Simulation summary

At the DFT (r2SCAN) level, LaTiGe (space group P4/nmm) shows a bulk modulus of 64 GPa.
According to hybrid DFT (HSE06), C₉H₈MnO₆ (space group P2₁) has a calculated band gap of 3.9 eV.
At the r2SCAN+rVV10 level, Ce2NiBi4 (space group P-4m2) shows a volume of 28 Å³ per atom.
According to r2SCAN+rVV10, P42/mnm CoGa3(100) on Pm-3m SrMg(110) has a work of separation of 1.87 J/m², a shortest distance across of 2.59 Å and a contact potential of 1.38 eV.
According to r2SCAN+U shifted to the HSE06 gap, Li2NiP2O7 (space group P21) has a refractive index at long wavelengths of 1.60, an electronic permittivity of 2.57, a refractive index at 589 nm of 1.61, a birefringence at long wavelengths of 0.014, a birefringence at 589 nm of 0.016 and a Abbe number of 70.
According to DFT (r2SCAN), TlMnRhSe₃ (space group Cmcm) has a field gradient Vzz (Rh) of 1.87 ×10²¹ V/m² and a field gradient's asymmetry (Rh) of 0.27.
At the DFT (r2SCAN) level, V₂B₂C (space group R3̄m) shows a largest atomic moment of 0.39 μB, a magnetisation of 0.00 T, a size of the spin polarisation at Fermi level of 0.00 % and a lead of parallel spins over the best other order of -6 meV per magnetic atom.
At the mBJ level, NaKPdC₂ (space group P3m1) (remark: doubtful) shows a hole mass (harmonic mean over directions) of 0.854 m_e.
At the r2SCAN+D3(BJ) level, Te₂P₂Se (space group R3̄m) shows a formation energy of 0.1 eV per atom.
At the hybrid DFT (HSE06) level, CsV₃O₆(SeO₃)₂(101̄0) (space group P6₃) (outermost layer 2 O, subsurface O, from the bulk band edges) shows a surface electron affinity of 4.2 eV.
According to DFT (r2SCAN), the 237Np Mössbauer effect in NaNpO₄ (space group Cmmm) has an isomer shift against NpAl2 (Np) of -74 mm/s, a quadrupole coupling (Np) of -257.48 mm/s, a field gradient Vzz (Np) of -132 ×10²¹ V/m² and a field gradient's asymmetry (Np) of 0.58.
According to r2SCAN+rVV10, MgCdSe2 (space group Pmn21) has a spontaneous polarisation of 64.3 μC/cm², a switching barrier upper bound of 94.6 meV/atom, a polar well depth upper bound of 94.6 meV/atom, an ideal switching field upper bound of 18.9 MV/cm and a non-polar reference's energy above the crystal of 94.6 meV/atom.
According to r2SCAN+U+rVV10, CsTi₂Cl₇ (space group P2₁/m) (remark: without LO-TO splitting) has a highest zone-center phonon frequency of 404 cm⁻¹.
At the DFT (r2SCAN) level, Ru₂SbTe₃ (space group Pm) shows an interband ε2 (3 eV) of 22 and an interband ε2 (5 eV) of 11.
According to r2SCAN+rVV10, La₆WO₁₂ (space group R3̄) has a volume of 16 Å³ per atom.
At the DFT (r2SCAN) level, CrN (space group P6₃/mmc) shows an interband ε2 (3 eV) of 12 and an interband ε2 (5 eV) of 12.
At the DFT (r2SCAN) level, siliceous ferrierite (SiO₂) (space group Immm) shows an electrons per atom (filled shells, Si 3p) of 0.9, a band centre from the valence band top (filled shells, Si 3p) of -4.62 eV, an electrons per atom (filled shells, O 2p) of 5.2 and a band centre from the valence band top (filled shells, O 2p) of -2.73 eV.
At the DFT (r2SCAN) level, Ba2LaInO5 (space group Cmc21) shows a hole mass (along a) of 1.8 m_e, a hole mass (along c) of 8.5 m_e and a hole mass (along b) of 33 m_e.
According to r2SCAN+SOC, CsCeCrO₄ (space group Imma) has a spin magnetisation of 0.31 T.
According to r2SCAN+rVV10, a film of perovskite LaLuO₃(001) on cubic RuAl(110) (remark: an idealized interface; this method failed its lab check) has an inverse interface capacitance with relaxed ions of 0.4 m²/F and an added equivalent oxide thickness with relaxed ions of 0.2 Å.
At the DFT (r2SCAN) level, CaIn₄Zn₂ (space group I4/mmm) shows a density of 6.351 g/cm³, a mean distance to the nearest neighbour of 2.835 Å, a lattice constant a of 8.078 Å, a lattice constant c of 5.050 Å and a mean distance from the In site to its 11 nearest neighbours of 3.171 Å.
According to r2SCAN+rVV10 shifted to the HSE06 gap, DyHoGeCl₂ (space group P3m1) (remark: 4f levels left out) has a calculated onset above band gap of 0.54 eV, an onset of direct absorption at 10 per μm of 0.96 eV, a direct absorption at 589 nm of 38 per μm and an efficiency of an ideal solar cell 0.5 μm thick by direct absorption of 5.6 %.
At the DFT (r2SCAN) level, CuInSeS (space group R3m) (at 300 K) (remark: metallic, and in good metals electrons carry most of the heat; the lattice part leaves out scattering by electrons, so may be too high) shows a lattice thermal conductivity within one 100 nm grain (a) of 3.7 W/(m K), a lattice thermal conductivity within one 100 nm grain (b) of 3.7 W/(m K) and a lattice thermal conductivity within one 100 nm grain (c) of 2.4 W/(m K).
According to DFT (r2SCAN), Sr₂PtO₃ (space group Immm) has a hole mass (along b) of 0.60 m_e and a hole mass (along a) of 4.2 m_e.
According to DFT (r2SCAN), Ba₂CaAlSn₂ (space group Ibam) has a unscreened plasma energy of free electrons of 1.95 eV, a least unscreened plasma energy over polarisations of 1.22 eV, a lowest plasmon of 10.44 eV, a sunlight absorbed by an opaque piece of 55 %, a daylight through a 10 nm film of 24 % and a width of hyperbolic range of 0.00 eV.
At the DFT (r2SCAN) level, Sc₂IrO₆ (space group P4₂/mnm) (at 600 K) shows a cubic forces at classical thermal displacements percent of harmonic of 21, a four phonon percent of heat carrying phonons scattering of 10 and a tunnelling percent of conductivity of 9.
According to r2SCAN+rVV10, C₁₂H₁₂Eu₂O₁₆ (space group P1̄) has a shear modulus of 15.8 GPa, a Young's modulus of 41.2 GPa, a Poisson ratio of 0.30, a density of 2.77 g/cm³, a hydrostatic bulk modulus of 25.0 GPa and a universal anisotropy index of 4.2.
At the r2SCAN+U+rVV10 level, Tl₂InTiBr₆ (space group P1̄) shows a site moments (Ti) of 0.89 μB.
According to DFT (r2SCAN), La₅CoIn (space group P4/mmm) has a field gradient Vzz (Co) of -0.11 ×10²¹ V/m², a field gradient's asymmetry (Co) of 0.00, a quadrupole coupling size (Co) of 1.11 MHz, a highest NQR line (Co) of 0.237 MHz, a field gradient Vzz (In) of -0.84 ×10²¹ V/m² and a field gradient's asymmetry (In) of 0.00.
At the hybrid DFT (HSE06) level, Ni₂In (space group Fd3̄m) shows a volume of 14 Å³ per atom. Experiment gives Ni2In (P63/mmc) a volume of 13.56 Å³/atom (diffraction).
At the r2SCAN+rVV10 shifted to the HSE06 gap level, BaSe₂ (space group C2/m) shows a refractive index at 589 nm (at 31° from c) of 2.80, a refractive index at 589 nm (along b) of 2.32 and a refractive index at 589 nm (at 56° from a) of 2.69.
According to DFT (LDA), TeAsCl (space group P6₃mc) has a lowest optical phonon at the zone centre (negative if imaginary) of 26.89 cm⁻¹.